Task: estimate the r²SCAN+rVV10 result for Na2YSbTe4 [P2/m].
Answer: hole mass (at 11° from a) 0.17 m_e, hole mass (at 11° from the normal to the ab plane) 0.75 m_e and hole mass (along b) 0.89 m_e

Task: estimate the r2SCAN result for tetragonal Y₅Pd₂Te [I4/mcm].
Answer: states at Fermi level with spin-orbit coupling 0.78 per eV per atom

Task: estimate the HSE06 result for cubic V₂TcO₇ [Pa3̄].
Answer: calculated band gap 1.87 eV

Task: estimate the r²SCAN+rVV10 result for orthorhombic CsEuBr₃(010) surface [Pnma] (top layer a half-occupied layer of CsBr, then Br).
Answer: surface energy 0.38 J/m²

Q: What does r²SCAN+rVV10 give for trigonal CaHfCl₆ [P3̄1c]?
A: The mean Bader basin volume (Ca) is 13.1 Å³, the mean Bader basin volume (Hf) is 11.4 Å³ and the mean Bader basin volume (Cl) is 32.7 Å³.

In the lab, In2Te3 (F-43m) shows a volume of 35.18 Å³/atom (diffraction).
Task: estimate the PBEsol result for orthorhombic In₂Te₃ [Fdd2].
Answer: volume 29.3 Å³ per atom

Q: What does r²SCAN+rVV10 give for amorphous In58Sn33Ga9 oxide (remark: a learned potential made the glass)?
A: The density is 6.67 g/cm³.

Task: estimate the r²SCAN+rVV10 result for Fd-3m HfMo2(100) on C2/m CoGe(001).
Answer: work of separation 5.20 J/m², shortest distance across 2.43 Å and contact potential -0.236 eV